Crystal  Space group  System  measured  Theory  Remark  Result
rhombohedral F1 K1 O6 Te3  R-3, no. 148  300 K  -  DFT (r2SCAN)  -  lattice thermal conductivity κ_L in the a direction 1.4 W/m-K; lattice thermal conductivity along the b axis 1.4 W/m-K; c-axis phonon thermal conductivity k_ph 0.50 W/m-K
monoclinic Mo1 O5 P1  Cc, no. 9  300 K  -  r2SCAN+U  -  κ_lat 5.3 W/m-K; lattice thermal conductivity without isotope scattering 5.3 W/m-K; κ_L at 100 nm grain size 3.7 W/m-K; lattice component of thermal diffusivity 2.4 mm²/s; C_V per unit volume 2.19 MJ/(m³ K); anharmonic linewidth/frequency (heat-capacity-weighted, %) 1.7
monoclinic palladium pyrophosphate  C2/c, no. 15  300 K  -  DFT (r2SCAN)  -  lattice thermal conductivity κ_L in the a direction 9.2 W/m-K; lattice thermal conductivity along the b axis 5.9 W/m-K; c-axis phonon thermal conductivity k_ph 6.1 W/m-K
trigonal Al1 O6 Sb1 Sn1  P-31c, no. 163  300 K  -  DFT (r2SCAN)  -  lattice thermal conductivity κ_L in the a direction 24 W/m-K; lattice thermal conductivity along the b axis 24 W/m-K; c-axis phonon thermal conductivity k_ph 26 W/m-K
Li4As2O7  P-1  at 600 K  -  DFT (r2SCAN)  -  κ_lat 3.1 W/m-K; lattice thermal conductivity without isotope scattering 3.1 W/m-K; κ_L at 100 nm grain size 2.5 W/m-K; lattice component of thermal diffusivity 0.97 mm²/s; C_V per unit volume 3.20 MJ/(m³ K); anharmonic linewidth/frequency (heat-capacity-weighted, %) 4.6
Ta2Pt3S8  Pbam  at 300 K  -  DFT (r2SCAN)  -  κ_lat 16 W/m-K; lattice thermal conductivity without isotope scattering 16 W/m-K; κ_L at 100 nm grain size 7.8 W/m-K; lattice component of thermal diffusivity 8.8 mm²/s; C_V per unit volume 1.77 MJ/(m³ K); anharmonic linewidth/frequency (heat-capacity-weighted, %) 0.54
hexagonal H1 Se1 Y1  P-6m2, no. 187  600 K  -  DFT (r2SCAN)  -  κ_lat 12 W/m-K; lattice thermal conductivity without isotope scattering 13 W/m-K; κ_L at 100 nm grain size 8.8 W/m-K; lattice component of thermal diffusivity 5.4 mm²/s; C_V per unit volume 2.16 MJ/(m³ K); anharmonic linewidth/frequency (heat-capacity-weighted, %) 1.0
orthorhombic Nb4 Si1 Te4  Pbam, no. 55  300 K  thermal conductivity = 1.1 W/(m K) (polycrystal, 295 K, four-contact method)  r2SCAN+rVV10  metallic, and in good metals electrons carry most of the heat; the lattice part leaves out scattering by electrons, so may be too high  lattice thermal conductivity κ_L in the a direction 1.3 W/m-K; lattice thermal conductivity along the b axis 1.2 W/m-K; c-axis phonon thermal conductivity k_ph 20 W/m-K
orthorhombic As2 Cs2 Pd1  Cmcm, no. 63  300 K  -  r2SCAN+rVV10  -  lattice thermal conductivity κ_L in the a direction 0.63 W/m-K; lattice thermal conductivity along the b axis 0.47 W/m-K; c-axis phonon thermal conductivity k_ph 1.0 W/m-K
rhombohedral Ca1 F1 Ge1  R-3m, no. 166  300 K  -  DFT (r2SCAN)  -  lattice thermal conductivity κ_L in the a direction 4.1 W/m-K; lattice thermal conductivity along the b axis 4.1 W/m-K; c-axis phonon thermal conductivity k_ph 3.9 W/m-K
orthorhombic As1 Se1 Tb1  Pnma, no. 62  300 K  -  DFT (r2SCAN)  metallic, and in good metals electrons carry most of the heat; the lattice part leaves out scattering by electrons, so may be too high  lattice thermal conductivity κ_L in the a direction 2.9 W/m-K; lattice thermal conductivity along the b axis 8.0 W/m-K; c-axis phonon thermal conductivity k_ph 6.8 W/m-K
monoclinic K1 S2 Sb1  C2/c, no. 15  300 K  thermal conductivity = 1.58 W/(m K) (300 K)  r2SCAN+rVV10  -  lattice thermal conductivity κ_L in the a direction 1.9 W/m-K; lattice thermal conductivity along the b axis 1.3 W/m-K; c-axis phonon thermal conductivity k_ph 2.3 W/m-K
orthorhombic As2 Mn1 Sr2  Ibam, no. 72  600 K  -  r2SCAN+rVV10  -  κ_lat 1.4 W/m-K; lattice thermal conductivity without isotope scattering 1.4 W/m-K; κ_L at 100 nm grain size 1.2 W/m-K; lattice component of thermal diffusivity 0.94 mm²/s; C_V per unit volume 1.52 MJ/(m³ K); anharmonic linewidth/frequency (heat-capacity-weighted, %) 3.4
FePt2O6  P-31m  at 300 K  -  DFT (r2SCAN)  metallic, and in good metals electrons carry most of the heat; the lattice part leaves out scattering by electrons, so may be too high  lattice thermal conductivity κ_L in the a direction 11 W/m-K; lattice thermal conductivity along the b axis 11 W/m-K; c-axis phonon thermal conductivity k_ph 6.3 W/m-K
monoclinic Ca2 Mo1 O5  C2, no. 5  600 K  -  DFT (r2SCAN)  -  κ_lat 2.6 W/m-K; lattice thermal conductivity without isotope scattering 2.6 W/m-K; κ_L at 100 nm grain size 2.2 W/m-K; lattice component of thermal diffusivity 1.0 mm²/s; C_V per unit volume 2.55 MJ/(m³ K); anharmonic linewidth/frequency (heat-capacity-weighted, %) 5.6
LaCr3(BO3)4  R32  at 600 K  -  r2SCAN+U  -  lattice thermal conductivity κ_L in the a direction 4.3 W/m-K; lattice thermal conductivity along the b axis 4.3 W/m-K; c-axis phonon thermal conductivity k_ph 3.7 W/m-K
monoclinic As1 Sb1 Sn1 Zn1  Cc, no. 9  600 K  -  r2SCAN+rVV10  -  lattice thermal conductivity κ_L in the a direction 5.3 W/m-K; lattice thermal conductivity along the b axis 5.2 W/m-K; c-axis phonon thermal conductivity k_ph 5.6 W/m-K
trigonal O6 Pd1 Sr1 Te1  P312, no. 149  300 K  -  DFT (r2SCAN)  -  lattice thermal conductivity κ_L in the a direction 12 W/m-K; lattice thermal conductivity along the b axis 12 W/m-K; c-axis phonon thermal conductivity k_ph 4.8 W/m-K
tetragonal Cr1 Cu2 S4  I-42m, no. 121  300 K  -  r2SCAN+rVV10  -  κ_lat 8.6 W/m-K; lattice thermal conductivity without isotope scattering 8.7 W/m-K; κ_L at 100 nm grain size 5.3 W/m-K; lattice component of thermal diffusivity 4.6 mm²/s; C_V per unit volume 1.86 MJ/(m³ K); anharmonic linewidth/frequency (heat-capacity-weighted, %) 1.3
orthorhombic O6 Pd2 Pt1 Zn1  Cmmm, no. 65  300 K  -  DFT (r2SCAN)  -  κ_lat 17 W/m-K; lattice thermal conductivity without isotope scattering 17 W/m-K; κ_L at 100 nm grain size 9.2 W/m-K; lattice component of thermal diffusivity 6.1 mm²/s; C_V per unit volume 2.78 MJ/(m³ K); anharmonic linewidth/frequency (heat-capacity-weighted, %) 1.3
monoclinic magnesium germanium nitride  Cm, no. 8  600 K  -  DFT (r2SCAN)  -  κ_lat 27 W/m-K; lattice thermal conductivity without isotope scattering 29 W/m-K; κ_L at 100 nm grain size 16 W/m-K; lattice component of thermal diffusivity 8.7 mm²/s; C_V per unit volume 3.16 MJ/(m³ K); anharmonic linewidth/frequency (heat-capacity-weighted, %) 1.0
monoclinic Ba2 Bi2 O13 Si4  C2/c, no. 15  300 K  -  DFT (r2SCAN)  -  lattice thermal conductivity κ_L in the a direction 1.4 W/m-K; lattice thermal conductivity along the b axis 1.6 W/m-K; c-axis phonon thermal conductivity k_ph 1.9 W/m-K
tetragonal B2 Fe5 Si1  I4/mcm, no. 140  600 K  -  DFT (r2SCAN)  metallic, and in good metals electrons carry most of the heat; by PBEsol, their part is 11 W/(m K) at 300 K; the lattice part leaves out scattering by electrons, so may be too high  κ_lat 7.2 W/m-K; lattice thermal conductivity without isotope scattering 7.3 W/m-K; κ_L at 100 nm grain size 5.6 W/m-K; lattice component of thermal diffusivity 1.8 mm²/s; C_V per unit volume 3.96 MJ/(m³ K); anharmonic linewidth/frequency (heat-capacity-weighted, %) 1.6
triclinic Na2HPO4·H2O  P-1, no. 2  300 K  -  DFT (r2SCAN)  -  κ_lat 1.7 W/m-K; lattice thermal conductivity without isotope scattering 1.7 W/m-K; κ_L at 100 nm grain size 1.6 W/m-K; lattice component of thermal diffusivity 0.71 mm²/s; C_V per unit volume 2.46 MJ/(m³ K)